First-principles data

Formula  Symmetry  Case  Method  Volume per atom [Å^3/atom]  experimental value
CuLa<sub>2</sub>Pd  P4/mmm, No. 123  -  PET-OMat-S (machine-learned potential)  24.7  -
Cl<sub>8</sub>Cu<sub>2</sub>Pu  P-1, No. 2  -  r²SCAN+rVV10  24.6  -
BiLi<sub>2</sub>O<sub>6</sub>Ta  R3, No. 146  under biaxial strain of +1% in the (0001) plane  MACE-MPA-0 (machine-learned potential)  11.8  -
LiCdZnF6  P42nm  -  DFT (r2SCAN)  12.0  -
AsRhSe  P2<sub>1</sub>3, No. 198  -  DFT (r2SCAN)  17.7  -
AlPd<sub>2</sub>Zn  Fm-3m, No. 225  -  HISS  14.1  -
Rb3KSe2  P-4m2  -  hybrid DFT (HSE06)  42.4  -
Ca<sub>3</sub>Ge<sub>4</sub>Zn<sub>4</sub>  Immm, No. 71  -  DFT (r2SCAN)  20.4  -
Nb2MoAl  P42/mmc  -  hybrid DFT (HSE06)  16.4  -
M-FOSb  -  -  r²SCAN+rVV10  16.1  FOSb (Pnma): volume = 16.62 Å³/atom (diffraction)
BiBrCa<sub>4</sub>S<sub>2</sub>  I4/mmm, No. 139  -  MACE-MPA-0 (machine-learned potential)  27.7  -
Ag<sub>3</sub>Au<sub>2</sub>Ca<sub>2</sub>  C2/m, No. 12  -  DFT (r2SCAN)  21.8  -
BiO<sub>8</sub>Se<sub>2</sub>V  P2<sub>1</sub>/c, No. 14  -  vdW-DF-cx  13.6  volume = 13.71 Å³/atom (293 K, diffraction)
AsGaInN  P3m1, No. 156  -  DFT (PBEsol)  18.9  -
B<sub>2</sub>HoIr<sub>3</sub>  P6/mmm, No. 191  -  DFT (r2SCAN)  13.3  -
KCaBr2Cl  Cmcm  -  r²SCAN+rVV10  29.8  -